{"compound": "SrRuO₃", "space_group": "I4/mcm", "method": "PBEsol+DMFT", "Sommerfeld coefficient γ [mJ/(mol K²)]": 38.680, "measured": "SrRuO3 (Pnma): Sommerfeld coefficient 30 mJ/(mol K²) (from 1 to 7 K, by relaxation calorimetry, on a polycrystal)"}
{"compound": "Ba₂SSe", "space_group": "R3̄m", "method": "DFT (PBEsol)", "lowest optical-branch frequency at the BZ center (negative for an imaginary mode) [cm-1]": 73.77, "average linear thermal expansion coefficient at 300 K [×10⁻⁶ K⁻¹]": 13.04, "average Grüneisen parameter at 300 K": 1.405, "isobaric heat capacity Cp at T = 300 K [J/(mol K)]": 98.68, "entropy at 298.15 K [J/(mol K)]": 170.24}
{"compound": "Sr₆MgIn", "space_group": "I4/mmm", "method": "r2SCAN meta-GGA", "energy above the convex hull [meV per atom]": 38, "cohesive energy [eV per atom]": 2.01, "density of states at the Fermi energy [per eV per atom]": 0.72, "unrenormalized Sommerfeld coefficient γ0 [mJ/(mol K²)]": 13.60, "mass density [g/cc]": 3.04}
{"compound": "HfV₂N", "space_group": "P4/nmm", "method": "PBEsol+DMFT", "Sommerfeld coefficient γ [mJ/(mol K²)]": 13.304}
{"compound": "TiSnO₄", "space_group": "I4₁md", "method": "r2SCAN meta-GGA", "CV at 50 K [J/(mol K)]": 12.6, "CV at 100 K [J/(mol K)]": 40.2, "CV at 200 K [J/(mol K)]": 85.8, "CV at 298 K [J/(mol K)]": 111.6, "CV at 600 K [J/(mol K)]": 138.0, "CV at 1000 K [J/(mol K)]": 145.2}
{"compound": "Y₄Si₇", "space_group": "Pmm2", "method": "r2SCAN meta-GGA", "energy above the convex hull [meV per atom]": 81, "cohesive energy [eV per atom]": 5.09, "density of states at the Fermi energy [per eV per atom]": 0.39, "unrenormalized Sommerfeld coefficient γ0 [mJ/(mol K²)]": 10.0, "mass density [g/cc]": 4.15}
{"compound": "Ga₂PN", "space_group": "Cm", "method": "DFT (PBEsol)", "average linear thermal expansion coefficient at 300 K [×10⁻⁶ K⁻¹]": 5.269, "average Grüneisen parameter at 300 K": 0.818, "isobaric heat capacity Cp at T = 300 K [J/(mol K)]": 82.36, "entropy at 298.15 K [J/(mol K)]": 90.84}
{"compound": "Os4Te3Se5", "space_group": "P1", "method": "r²SCAN+rVV10, harmonic", "highest lattice vibrational frequency from the r2SCAN meta-GGA [cm-1]": 257, "r²SCAN-calculated S_vib at 298 K [J/(mol K)]": 362, "frequency of the most unstable phonon mode from r2SCAN (negative, or 0 if all modes are stable) [cm-1]": 0, "one-dimensional root-mean-square displacement of tellurium at 0 K from r2SCAN [angstrom]": 0.0289, "centroid of the Te-projected phonon DOS calculated with r2SCAN [cm-1]": 180, "mean force constant of Te (r2SCAN) [N/m]": 266}